First-principles data

LaAg3Zn in I4mm was studied in r²SCAN, where its energy above the hull (EAH) equals 59 meV/atom, its cohesive energy per atom equals 3.02 eV per atom, its DOS(E_F) equals 0.54 per eV per atom, its bare Sommerfeld coefficient equals 6.40 mJ/(mol K²) and its ρ equals 8.13 g cm⁻³.

SnTiF6 in P1, triclinic was studied in a learned potential, harmonic, on a structure that the potential relaxed and DFT didn't, where its MLIP vibrational entropy S_vib at 298 K equals 222.4 J/(mol K).

GeSe2O6 in Pa-3, cubic was studied in r²SCAN, where its isochoric heat capacity C_V at T = 50 K equals 26.1 J/(mol K), its isochoric heat capacity C_V at T = 100 K equals 67.5 J/(mol K), its isochoric heat capacity C_V at T = 200 K equals 126.0 J/(mol K), its isochoric heat capacity C_V at T = 298 K equals 161.1 J/(mol K), its isochoric heat capacity C_V at T = 600 K equals 203.4 J/(mol K) and its isochoric heat capacity C_V at T = 1000 K equals 216.0 J/(mol K).

Mn3MoSc2 in C2/m, monoclinic was studied in r²SCAN, where its energy above the hull (EAH) equals 71 meV/atom, its cohesive energy per atom equals 3.93 eV per atom, its DOS(E_F) equals 0.86 per eV per atom, its bare Sommerfeld coefficient equals 12.12 mJ/(mol K²) and its ρ equals 5.73 g cm⁻³.

Within r²SCAN, AuMgSc in Pnma, orthorhombic is found to have an energy above the hull (EAH) of 0.0 meV/atom, a cohesive energy per atom of 3.72 eV per atom, a DOS(E_F) of 0.48 per eV per atom, a bare Sommerfeld coefficient of 3.42 mJ/(mol K²), a ρ of 7.48 g cm⁻³ and a DFT+SOC formation energy of -0.695 eV per atom.

Within r²SCAN, PbMg4Si in P4/mmm, tetragonal is found to have an energy above the hull (EAH) of 24 meV/atom, a cohesive energy per atom of 2.55 eV per atom, a DOS(E_F) of 0.02 per eV per atom, a bare Sommerfeld coefficient of 0.30 mJ/(mol K²), a ρ of 3.87 g cm⁻³ and a DFT+SOC formation energy of -0.174 eV per atom.

Y4As3Te in Pmmm, orthorhombic was studied in r²SCAN+rVV10, where its energy above the hull (EAH) equals 31 meV/atom, its cohesive energy per atom equals 5.42 eV per atom, its DOS(E_F) equals 0.23 per eV per atom, its bare Sommerfeld coefficient equals 4.40 mJ/(mol K²), its ρ equals 5.76 g cm⁻³ and its DFT+SOC formation energy equals -1.790 eV per atom.

antifluorite magnesium germanide (Mg2Ge) was studied in r²SCAN, where its V(300 K) equals 21.85 Å³ per atom, its density at 300 K equals 3.07 g cm⁻³, its static-lattice bulk modulus equals 56 GPa, its incompressibility at 0 K equals 54 GPa, its incompressibility at 300 K equals 53 GPa and its heat capacity C_p at 300 K equals 70.5 J/(mol K). Measurements on it find a density of 3.09 g/cm³ (298 K), a bulk modulus of 54.6 GPa (single crystal, from measured single-crystal elastic constants) and a heat capacity of 16.62 cal/(mol K) (298 K).